When Au1 Nb2 (space group #129) is calculated with r²SCAN, the cell parameter a is 3.378 angstrom, the lattice constant c is 9.370 angstrom, the density ρ is 11.89 g/cc, the mean nearest-neighbour (NN) spacing is 2.834 angstrom and the separation of the closest pair of atoms is 2.817 angstrom. When Ce2 Hf1 O6 (space group #164) (uniaxial strain ∥ [0001]: -1%) is calculated with r²SCAN, the cell parameter a is 3.780 angstrom, the lattice constant c is 9.024 angstrom, the density ρ is 8.248 g/cc, the mean nearest-neighbour (NN) spacing is 2.234 angstrom, the minimum first-shell coordination distance d_min of O is 2.102 angstrom and the distance from oxygen to the furthest atom in its first coordination sphere is 2.714 angstrom. When Cu2 Ga2 Ni1 Pd1 Zr2 (space group #115) is calculated with r²SCAN, the cell parameter a is 4.358 angstrom and the lattice constant c is 6.317 angstrom. We ran PBEsol on B2 C1 Ni2 U1 (space group #139) and found that its cell parameter a is 3.447 angstrom, its lattice constant c is 10.47 angstrom, its density ρ is 10.39 g/cc and its mean nearest-neighbour (NN) spacing is 1.843 angstrom. We ran HSE06 on Hg2 Pb1 Te4 Zn1 (space group #160) and found that its cell parameter a is 4.570 angstrom, its lattice constant c is 48.29 angstrom, its density ρ is 6.755 g/cc and its mean nearest-neighbour (NN) spacing is 2.821 angstrom. Experiment gives BaSe (Fm-3m) a = 6.6 Å (cubic, 298 K). When rock-salt barium selenide is calculated with HSE06, the cell parameter a is 6.635 angstrom. We ran HSE06 on a Rh(Ni) center in Ni1 O2 Rb3 (space group #136) (1 out of 4) and found that its cell parameter a is 6.331 angstrom, its lattice constant c is 7.452 angstrom, its mean dopant-site bond length (CN = 2) is 1.866 angstrom and its relative change in volume per atom is 1.808 %. When Co2 Ge2 Zr1 (space group #139) (+0.8% biaxial strain parallel to (110)) is calculated with r²SCAN, the cell parameter a is 3.799 angstrom, the lattice constant c is 10.06 angstrom, the density ρ is 8.103 g/cc, the mean nearest-neighbour (NN) spacing is 2.423 angstrom, the minimum first-shell coordination distance d_min of Zr is 2.938 angstrom and the distance from zirconium to the furthest atom in its first coordination sphere is 3.152 angstrom. When C10H10Cl4N2Pt (C2/m) is measured, b = 11.695 Å (single crystal, 173 K, single-crystal X-ray diffraction, on the paper's own axes). When C₁₀H₁₀Cl₄N₂Pt (space group #12) is calculated with r2SCAN+D3(BJ), the cell parameter a is 10.18 angstrom, the lattice parameter b is 11.69 angstrom, the lattice constant c is 6.707 angstrom, the density ρ is 2.664 g/cc, the mean nearest-neighbour (NN) spacing is 1.323 angstrom and the lattice angle β of the conventional cell is 129.4 °. We ran PBEsol on iron mononitride (space group #139) and found that its cell parameter a is 2.841 angstrom, its lattice constant c is 4.003 angstrom, its density ρ is 7.181 g/cc and its mean nearest-neighbour (NN) spacing is 2.001 angstrom. We ran r²SCAN on Mo1 V4 (space group #166) and found that its cell parameter a is 4.255 angstrom, its lattice constant c is 13.10 angstrom, its density ρ is 7.269 g/cc and its mean nearest-neighbour (NN) spacing is 2.580 angstrom. We ran r²SCAN on Ti2CuAg3 (space group P-6m2) and found that its cell parameter a is 4.557 angstrom, its lattice constant c is 5.327 angstrom, its density ρ is 8.368 g/cc, its mean nearest-neighbour (NN) spacing is 2.602 angstrom, its minimum first-shell coordination distance d_min of Cu is 2.631 angstrom and its distance from copper to the furthest atom in its first coordination sphere is 2.922 angstrom. When Ca2Au2PSb (space group P3m1) is calculated with r²SCAN, the cell parameter a is 4.475 angstrom and the lattice constant c is 8.050 angstrom. When Mg2 S5 Zn3 (space group #44) (uniaxial strain ∥ [010]: +0.5%) is calculated with HSE06, the cell parameter a is 3.894 angstrom, the lattice parameter b is 19.65 angstrom, the lattice constant c is 5.492 angstrom, the density ρ is 3.200 g/cc, the mean nearest-neighbour (NN) spacing is 2.369 angstrom and the minimum first-shell coordination distance d_min of S is 2.354 angstrom. As measured, TiSi2 (Fddd) has a = 4.8, b = 8.268, c = 8.552 Å (diffraction, on the paper's own axes). As measured, unstrained TiSi2 (orthorhombic, Fddd) has a density of 3.9 g/cm³. When C54 titanium disilicide (-3.6% biaxial strain parallel to (001)) is calculated with r²SCAN, the cell parameter a is 4.605 angstrom, the lattice parameter b is 7.930 angstrom, the lattice constant c is 8.604 angstrom, the density ρ is 4.400 g/cc, the mean nearest-neighbour (NN) spacing is 2.519 angstrom and the minimum first-shell coordination distance d_min of Ti is 2.537 angstrom. We ran PBEsol on Co2 Ga1 Hf2 In1 Ir2 (space group #115) (ordered P4̄m2 structure with 100% unlike-atom pairs) and found that its cell parameter a is 4.401 angstrom, its lattice constant c is 6.259 angstrom, its density ρ is 14.30 g/cc and its mean nearest-neighbour (NN) spacing is 2.682 angstrom. When C1 N4 Si2 (Aea2) is measured, a = 5.44, b = 13.58, c = 4.81 Å (powder, diffraction, on the paper's own axes). When C1 N4 Si2 (space group #41) (-1% biaxial strain parallel to (001)) is calculated with r²SCAN, the cell parameter a is 5.413 angstrom, the lattice parameter b is 13.79 angstrom, the lattice constant c is 4.863 angstrom, the density ρ is 2.273 g/cc, the mean nearest-neighbour (NN) spacing is 1.485 angstrom and the minimum first-shell coordination distance d_min of Si is 1.680 angstrom. We ran PBEsol on a S(N) center in N2 Te1 U2 (space group #139) (1 out of 10) and found that its cell parameter a is 3.887 angstrom, its lattice constant c is 12.38 angstrom, its mean dopant-site bond length (CN = 4) is 2.485 angstrom and its relative change in volume per atom is 3.171 %. In the lab, LaB6 (Pm-3m) shows a = 4.156 Å (cubic hexaboride, 300 K, neutron powder diffraction). We ran PBEsol on lanthanum hexaboride (space group #221) and found that its cell parameter a is 4.130 angstrom. In experiments on MnCoGe (P63/mmc), a = 4.087, c = 5.316 Å (hexagonal Ni2In-type, X-ray diffraction). We ran r²SCAN on hexagonal MnCoGe and found that its cell parameter a is 4.068 angstrom, its lattice constant c is 5.323 angstrom, its density ρ is 8.120 g/cc and its mean nearest-neighbour (NN) spacing is 2.453 angstrom. In experiments on BiVO4 (I41/a), a = 5.147, c = 11.722 Å (tetragonal scheelite type). We ran BEEF-vdW on tetragonal scheelite bismuth vanadate and found that its cell parameter a is 5.187 angstrom and its lattice constant c is 11.858 angstrom. Measurements on SiP (Cmc21) find a = 3.526, b = 20.563, c = 13.666 Å (293 K, diffraction, on the paper's own axes). We ran B3LYP on orthorhombic SiP (space group Cmc21) (remark: it relaxed far from the starting structure) and found that its cell parameter a is 3.566 angstrom, its lattice parameter b is 20.814 angstrom and its lattice constant c is 23.744 angstrom. When In1 Sc1 Se2 (space group #194) is calculated with HSE06, the cell parameter a is 3.905 angstrom, the lattice constant c is 15.44 angstrom, the density ρ is 5.174 g/cc, the mean nearest-neighbour (NN) spacing is 2.852 angstrom, the minimum first-shell coordination distance d_min of Sc is 2.720 angstrom and the distance from scandium to the furthest atom in its first coordination sphere is 2.720 angstrom. In experiments on TiF3 (R-3c), a = 5.44, c = 13.61 Å (VF3 type). We ran r2SCAN+D3 on rhombohedral titanium trifluoride and found that its cell parameter a is 5.118 angstrom and its lattice constant c is 13.951 angstrom.